{"formula": "Na₃ThPu₂Se₆ (sodium thorium plutonium selenide)", "sg": "C2/m", "xc": "r2SCAN+rVV10", "thorium electric field gradient (Vzz) [×10²¹ V/m²]": 6.01, "quadrupole asymmetry parameter for thorium": 0.06, "magnitude of the Th quadrupole coupling constant [MHz]": 452, "highest ν_NQR(Th) [MHz]": 136}
{"formula": "KLiWO4", "sg": "I-4", "xc": "rSCAN", "remark": "doubtful: it includes the strain energy of another functional's geometry", "ΔEf [eV per atom]": -2.4}
{"formula": "CsLiTe (cesium lithium telluride)", "sg": "P4/nmm", "xc": "GGA-PBEsol", "ΔEf [eV per atom]": -1.1}
{"formula": "Rb7Au5O2", "sg": "Immm", "xc": "r2SCAN meta-GGA", "static k value": 9}
{"formula": "Pt4Pd3Si", "sg": "I4/mmm", "case": "+2.25% shear strain between [110] and [001]", "xc": "rev-vdW-DF2", "electronic density of states near the Fermi level (within about 0.2 eV) [states/eV per atom]": 1.010}
{"formula": "WRuCu intermetallic", "sg": "I4mm", "xc": "PBEsol+DMFT", "computed electronic band gap [eV]": 0.0}
{"formula": "Ni₅AlSi (nickel aluminum silicide)", "sg": "P4/mmm", "xc": "r2SCAN meta-GGA", "rigidity modulus [GPa]": 82.1, "tensile modulus [GPa]": 216, "Poisson coefficient": 0.32, "mass density [g/cm³]": 7.22, "K [GPa]": 196, "universal anisotropy index (5G_V/GR + KV/KR − 6)": 1.0}
{"formula": "TiSi₃/Al₂O₃ stack", "xc": "r2SCAN with HSE06 band edges", "remark": "a learned potential made the glass; doubtful", "p-type Schottky barrier height [eV]": 4.21}
{"formula": "ZrMoN (zirconium molybdenum nitride)", "sg": "P4/nmm", "xc": "r2SCAN meta-GGA", "high-energy cut-off of the phonon spectrum [meV]": 70}
{"formula": "BaSm₂PtO₅ (barium samarium platinum oxide)", "sg": "P4/mbm", "case": "point defect F_O, 2b site (0, 0, 0.5), under growth conditions most favorable to the defect", "xc": "r2SCAN with HSE06 band edges", "formation energy at the VBM for charge state +1 [eV]": -0.99, "formation energy at the VBM for charge state 0 [eV]": 1.96, "formation energy at the VBM for charge state -1 [eV]": 5.79}
{"formula": "Ba6RhAu2", "sg": "P21/c", "xc": "r2SCAN meta-GGA", "DOS at EF with SOC [per eV per atom]": 0.67}
{"formula": "Cu6Ge", "sg": "R-3m", "xc": "r2SCAN meta-GGA", "remark": "elastically unstable", "elastic stiffness C11 [GPa]": 252, "elastic stiffness C12 [GPa]": 119, "elastic stiffness C13 [GPa]": 86.7, "elastic stiffness C33 [GPa]": 272, "elastic stiffness C44 [GPa]": 27.6, "elastic stiffness C14 [GPa]": 44.5}
{"formula": "K₂CdBr₃Cl", "sg": "Immm", "xc": "r2SCAN+rVV10", "ΔEf [eV per atom]": -1.6}
{"formula": "kesterite Cu2ZnSnSe4", "sg": "I-4", "case": "+0.5% biaxial strain in the (100) plane", "xc": "r2SCAN meta-GGA", "mean atomic volume [Å³ per atom]": 23, "experiment": "unstrained Cu2ZnSnSe4 (I-42m): volume = 22.93 Å³/atom (diffraction)"}
{"formula": "Au4SnSb", "sg": "C2/m", "xc": "r2SCAN meta-GGA", "Bader volume averaged over Au sites [Å³]": 21.9, "Bader volume averaged over Sn sites [Å³]": 19.0, "Bader volume averaged over Sb sites [Å³]": 20.2}
{"formula": "Hf3TaNi12", "sg": "P4/mmm", "xc": "r2SCAN meta-GGA", "Drude plasma frequency [eV]": 2.08, "Fermi velocity vF (rms) [×10⁵ m/s]": 1.63, "ρ0λ product [×10⁻¹⁶ Ω m²]": 24.7, "lowest plasma frequency ωp [eV]": 1.53, "maximum plasma energy ħω_p [eV]": 2.30, "ρ0λ along the best axis [×10⁻¹⁶ Ω m²]": 19.9}
{"formula": "KU₂O₆ (potassium uranium oxide)", "sg": "F4̄3m", "xc": "HSE06 hybrid DFT", "computed smallest direct gap [eV]": 3.05}
{"formula": "Cu₂AlBTe₄", "sg": "I4̄", "xc": "r2SCAN meta-GGA", "magnetic moment [Bohr magnetons per atom]": 0.0}
{"formula": "NbSe3", "sg": "Cmcm", "xc": "r2SCAN+rVV10", "ΔEf [eV per atom]": -0.8}
{"formula": "SrZnMn(PO4)2", "sg": "P-1", "xc": "r2SCAN+U", "ΔEf [eV per atom]": -2.6}
{"formula": "Zr₃Pd₃Zn₂Al intermetallic", "sg": "Amm2", "xc": "r2SCAN meta-GGA", "computed electronic band gap [eV]": 0.0}
{"formula": "TlMnIBr₂", "sg": "Pnma", "xc": "HSEsol", "mean atomic volume [Å³ per atom]": 30}
{"formula": "YNiRhGe₂ (yttrium nickel rhodium germanide)", "sg": "P4/nmm", "xc": "r2SCAN meta-GGA", "rigidity modulus [GPa]": 71.4, "tensile modulus [GPa]": 184, "Poisson coefficient": 0.29, "mass density [g/cm³]": 7.99, "K [GPa]": 145, "universal anisotropy index (5G_V/GR + KV/KR − 6)": 0.06}
{"formula": "CaMgCu₁₇ intermetallic", "sg": "R3m", "xc": "r2SCAN meta-GGA", "shortest Cu–Cu distance [Å]": 2.41, "nearest-neighbour Mg–Cu distance [Å]": 2.94, "nearest-neighbour Ca–Cu distance [Å]": 2.98}
{"formula": "CaNi₄O₈ (calcium nickel oxide)", "sg": "R3̄m", "case": "(011̄2) surface, outermost layer O, subsurface O and 2 Ni, from the bulk band edges", "xc": "HSE06 hybrid DFT", "valence band maximum below the vacuum level [eV]": 7.2}
{"formula": "chalcopyrite ZnGeAs₂", "sg": "I4̄2d", "case": "at the r²SCAN equilibrium geometry", "xc": "DD-r2SCANH with spin-orbit coupling", "computed smallest direct gap [eV]": 0.87, "experiment": "band gap = 1.15 eV (chalcopyrite, 300 K)"}
{"formula": "Mg₃₀CrSnO₃₂ (magnesium chromium tin oxide)", "sg": "P4/mmm", "xc": "r2SCAN+U", "VB1–VB2 splitting in the spin channel of the VBM [eV]": 0.60}
{"formula": "Na₂S₅ (sodium sulfide)", "sg": "Pnma", "xc": "r2SCAN meta-GGA", "b-axis electron effective mass [m_0]": 1.4, "c-axis electron effective mass [m_0]": 1.6, "electron mass parallel to the a-axis [m_0]": 3.7}
{"formula": "Rb₂U₃WO₁₂ (rubidium uranium tungsten oxide)", "sg": "C2/m", "xc": "r2SCAN+U", "ΔEf [eV per atom]": -2.9}
{"formula": "Ba2H2Se", "sg": "P-3m1", "xc": "r2SCAN+rVV10", "ΔE_hull [meV per atom]": 40, "E_coh [eV per atom]": 3.68, "mass density [g/cm³]": 4.37}
{"formula": "BaAg₃Cd₂ intermetallic", "sg": "P6/mmm", "xc": "r2SCAN meta-GGA", "average net Bader charge per Ba atom [e]": 1.24, "average net Bader charge per Ag atom [e]": -0.38, "average net Bader charge per Cd atom [e]": -0.05}
{"formula": "Zr₃Fe₈Ge (zirconium iron germanide)", "sg": "R3m", "xc": "r2SCAN meta-GGA", "average net Bader charge per Zr atom [e]": 1.38, "average net Bader charge per Fe atom [e]": -0.45, "average net Bader charge per Ge atom [e]": -0.58}